When Pd2Cu3Zn3 in Pmmm is calculated with DFT-r2SCAN, the bulk modulus is 153 GPa. When FNiO2 in P-1 is calculated with r2SCAN+U+rVV10, the bulk modulus is 44 GPa. We ran r2SCAN+U on Li2MnO6Te in R3 and found that its bulk modulus is 157 GPa. We ran r2SCAN+rVV10 on spinel CdIn2Se4 and found that its bulk modulus is 63 GPa. When rock-salt CTi in Fm-3m is calculated with MS2, the bulk modulus is 267 GPa. When CTi (Fm-3m) is measured, the bulk modulus is 242 GPa (cubic, polycrystal, 293 K). When tetragonal FLaO is calculated with DFT-r2SCAN, the bulk modulus is 115 GPa. When Bi2Ti4V in I4/mcm is calculated with DFT-r2SCAN, the bulk modulus is 71 GPa. We ran DFT-r2SCAN on Dy3GaO6 in Cmc21 and found that its bulk modulus is 157 GPa. When ZnZrNb2O8 in P2 is calculated with DFT-r2SCAN, the bulk modulus is 166 GPa. We ran DFT-r2SCAN on Ca3AuIn2 in P4/mmm and found that its bulk modulus is 43 GPa. We ran r2SCAN+U on inverse trirutile Cr2MoO6 and found that its bulk modulus is 226 GPa. We ran DFT-r2SCAN on tysonite F3La in P-3c1 and found that its bulk modulus is 113 GPa. When it is measured, the bulk modulus is 100 GPa. We ran r2SCAN+rVV10 on TcC4H6S4 in C2/m and found that its bulk modulus is 14 GPa. We ran DFT-HSE06 on YScSb in P4/nmm and found that its bulk modulus is 75 GPa. We ran DFT-r2SCAN on CoIr3 in Pmm2 and found that its bulk modulus is 325 GPa. When SbScTe in Pnma is calculated with r2SCAN+rVV10, the bulk modulus is 69 GPa. We ran r2SCAN+U on Ca3FeRhO6 in R-3c and found that its bulk modulus is 136 GPa. We ran r2SCAN+U on Ba6Mn5O15 in R32 and found that its bulk modulus is 104 GPa. We ran DFT-r2SCAN on Ti4RuOs3 in P4/mmm and found that its bulk modulus is 254 GPa. When LiCaP in Pnma is calculated with DFT-r2SCAN, the bulk modulus is 51 GPa. We ran DFT-r2SCAN on CCuZr2 in Cmcm and found that its bulk modulus is 152 GPa. When AsSbSnZn in I212121 is calculated with r2SCAN+rVV10, the bulk modulus is 56 GPa. When Mg2RuSc2 in I4/mmm is calculated with DFT-r2SCAN, the bulk modulus is 65 GPa. We ran DFT-r2SCAN on davemaoite (CaO3Si) in Pm-3m and found that its bulk modulus is 244 GPa. Experiment gives it a bulk modulus of 232 GPa (perovskite, X-ray diffraction compression). We ran DFT-r2SCAN on Nb4Sn3 in I4/mmm and found that its bulk modulus is 146 GPa. We ran PET-OMAD-S (machine-learned potential) on AlCInSc2 in P4/mmm and found that its bulk modulus is 105 GPa. We ran DFT-r2SCAN on COSc2 in R-3m and found that its bulk modulus is 173 GPa. We ran DFT-PBEsol on Ge4Mn3Ti5 in C2/m and found that its bulk modulus is 151 GPa. We ran DFT-r2SCAN on CuGeO3 in P21/c and found that its bulk modulus is 181 GPa. When CuGeO3 (Pmma) is measured, the bulk modulus is 40 GPa (energy-dispersive synchrotron X-ray diffraction). We ran DFT-r2SCAN on Fe2MnGe in P4/mmm and found that its bulk modulus is 166 GPa. When PaBC in Cmcm is calculated with DFT-r2SCAN, the bulk modulus is 218 GPa. When Bi4PdRh in P4/mmm is calculated with r2SCAN+rVV10, the bulk modulus is 92 GPa.